Calculated properties

crystal  symmetry  method  atomic volume [Å³/atom]  measured
magnesium gallium aluminum sulfide MgGaAlS4  Imma  DFT (r2SCAN)  18.7  -
hafnium titanium tin oxide HfTi3Sn4O12  I4mm  hybrid DFT (HSE06)  13.7  -
lanthanum iridium aluminum boride LaIr2Al2B  P4/mmm  DFT (PBEsol)  16.5  -
Al2SbBi  P-4m2  DFT (r2SCAN)  30.8  -
CsPb2Po(CO3)F  R3m  HSEsol  24.0  -
TiNbCu4  Immm  DFT (r2SCAN)  13.2  -
rhodium zinc germanide RhZn2Ge  P63/mmc  DFT (r2SCAN)  15.2  -
CH4LiO3P  P21/c  r²SCAN+rVV10  9.7  volume = 9.95 Å³/atom (85 K, diffraction)